First-principles data

According to r2SCAN, GaBa5LiN3F5 (space group Pnma) has a mean electron effective mass of 2.30 electron masses.

At the r2SCAN + spin-orbit coupling level, n-type carriers in ZnCa2AsN (space group P2_1/m) (remark: The undoped crystal's own electrons and holes change the coefficient by 10 μV/K or more up to 10¹⁸ per cm³ at 900 K, and the second set's often at heavier doping and lower temperature too. Those values hang on the gap, and on giving electrons and holes the same relaxation time. r2SCAN usually makes a gap too narrow. HSE06 gives these bands a gap of 1.45 eV) shows a Seebeck coefficient at 300 K (doping 1e+18 per cm³) of -616 μV/K, a Seebeck coefficient at 300 K (doping 1e+19 per cm³) of -419 μV/K, a Seebeck coefficient at 300 K (doping 1e+20 per cm³) of -228 μV/K and a Seebeck coefficient at 300 K (doping 1e+21 per cm³) of -80 μV/K.

According to r2SCAN+rVV10, CuBr2 (space group C2/m) has a vibrational free energy (50 K) of 22 meV/atom, a vibrational free energy (100 K) of 15 meV/atom, a vibrational free energy (200 K) of -13 meV/atom, a vibrational free energy (298 K) of -52 meV/atom, a vibrational free energy (600 K) of -215 meV/atom and a vibrational free energy (1000 K) of -491 meV/atom.

At the r2SCAN level, Zn4RbP3 (space group P4/mmm) shows a volume of 20.6 Å³ per atom. Experimentally, it has a volume of 20.74 Å³/atom (200 K, diffraction).

At the r2SCAN level, CoHoSi2 (space group Cmcm) shows a ratio of the second-greatest to the greatest of the three principal plasma energies of 0.87, a share of sunlight that a flat surface absorbs of 46 %, a transmittance of daylight through a film 200 nm thick of 0.00 %, a plasmonic quality −ε1/ε2 at 555 nm of 0.00, a reflectance at 555 nm of 39 % and a contrast of the reflectance between polarisations at 555 nm of 6 points.

According to r2SCAN+rVV10, Cs2CoAt4 (space group P21/m) has a sizes of spin moments (with spin-orbit coupling, Co) of 2.38 μB.

According to r2SCAN+rVV10, ScBiBa2S5 (space group Cmc2_1) has an electrons per atom (filled shells, Ba 5p) of 6.0, a band centre from the valence band top (filled shells, Ba 5p) of -12.73 eV, an electrons per atom (filled shells, Bi 6s) of 1.9, a band centre from the valence band top (filled shells, Bi 6s) of -10.51 eV, an electrons per atom (filled shells, Bi 6p) of 2.2 and an electrons per atom (filled shells, Sc 3d) of 1.6.

At the r2SCAN level, EuSO4 (space group Pnma) shows a gap slope with pressure of 14.3 meV/GPa, a calculated gap slope with log volume of -1.00 eV, a calculated least direct gap slope with log volume of -1.00 eV, a log moment slope with log volume of 0.00 and a hydrostatic bulk modulus of 70.1 GPa.

According to r2SCAN, Ag2MgSiS4 (space group I-4) has an electronic permittivity of 5.25, an ionic permittivity of 2.42, a refractive index of 2.29, a birefringence of 0.077, a reflectance below the gap of 0.154 and an electronic polarisability of 24.2 Å³ per formula unit.

According to r2SCAN, Ir3Ni2V3 (space group Immm) has a field gradient Vzz (Ni) of -1.29 ×10²¹ V/m², a field gradient's asymmetry (Ni) of 0.73, a quadrupole coupling size (Ni) of 5.05 MHz and a highest NQR line (Ni) of 2.74 MHz.

According to r2SCAN, a dilute Al solute in HfRhGa (space group P-62m) (remark: it replaces Ga) has a heat of solution at saturation of 0.26 eV and a change of volume of 0.6 Å³ per solute atom.

According to r2SCAN, Hf4Co3Ru (space group I4/mmm) (remark: metallic, and in good metals electrons carry most of the heat) has a bulk over shear modulus of 1.94, a longitudinal sound speed of 4.65 km/s, a transverse sound speed of 2.57 km/s, a mean sound speed of 2.86 km/s, a Debye temperature of 337 K and a minimum lattice thermal conductivity of 0.85 W/(m K).

At the r2SCAN level, the FeB-type HfB (102) surface shows a surface energy of 2.54 J/m².

According to PBEsol+D3(BJ), CaMg2CdO4 (space group Cmmm) (+3% biaxial strain in the (001) plane, other dimensions held) has a mean electronic relative permittivity of 4.180 and a long-wavelength refractive index (mean over directions) of 2.045.

According to r2SCAN+rVV10, ZnInGaTe4 (space group I-4) has a rms displacement at 298 K (Te, c) of 0.116 Å and a rms displacement at 298 K (Te, perpendicular to c) of 0.117 Å.

At the r2SCAN level, the CuLuO2 (11-20) surface (space group P6_3/mmc) (CuLuO2 termination above CuLuO2) shows an outer atoms move out from slab middle (Cu) of -0.15 Å, an outer atoms move out from slab middle (O) of -0.09 Å and an outer atoms move out from slab middle (Lu) of -0.19 Å.

According to r2SCAN+U, triple perovskite Nb2NiBa3O9 has a mean on site force constant (Ba) of 114 N/m, a mean on site force constant (Ni) of 154 N/m, a mean on site force constant (Nb) of 468 N/m and a mean on site force constant (O) of 176 N/m.

According to HSE06 + spin-orbit coupling, electrons in AlSe (space group P63/mmc) has a Seebeck coefficient at 300 K (doping 1e+18 per cm³) of -510 μV/K, a Seebeck coefficient at 300 K (doping 1e+19 per cm³) of -313 μV/K, a Seebeck coefficient at 300 K (doping 1e+20 per cm³) of -138 μV/K and a Seebeck coefficient at 300 K (doping 1e+21 per cm³) of -38 μV/K.

At the r2SCAN level, Sn3Ta12Sb (space group Pmmm) shows a colour CIELAB (L*) of 79, a colour CIELAB (a*) of 0.00, a colour CIELAB (b*) of 3 and a colour CIELAB (C*) of 3.

According to r2SCAN+rVV10, the Cs3AsTe3 (12-1) surface (space group P2_1/c) has a surface energy of 0.27 J/m².

At the r2SCAN with HSE06 band edges level, S on Zn's site in Zn4SeS3 (space group R3m) (site 3a at 0 0 0.5) (remark: further charges may be stable) shows a zero phonon line (hole capture at charge -1) of 1.46 eV and a classical barrier to nonradiative capture (hole capture at charge -1) of 0.08 eV.

At the SCAN+rVV10 level, HfTiPd2Cu2Al2 (space group P-4m2) shows a density of states within about 0.4 eV of the Fermi level of 0.407 states/eV per atom.

At the r2SCAN level, In4Ag2Ba (space group Cmmm) shows a mean Bader basin volume (Ba) of 28.8 Å³, a mean Bader basin volume (Ag) of 26.2 Å³ and a mean Bader basin volume (In) of 26.2 Å³.

According to r2SCAN, ZnAu2 (space group Cmcm) has a field gradient Vzz (Zn) of 1.76 ×10²¹ V/m², a field gradient's asymmetry (Zn) of 0.88, a quadrupole coupling size (Zn) of 5.20 MHz and a highest NQR line (Zn) of 1.40 MHz.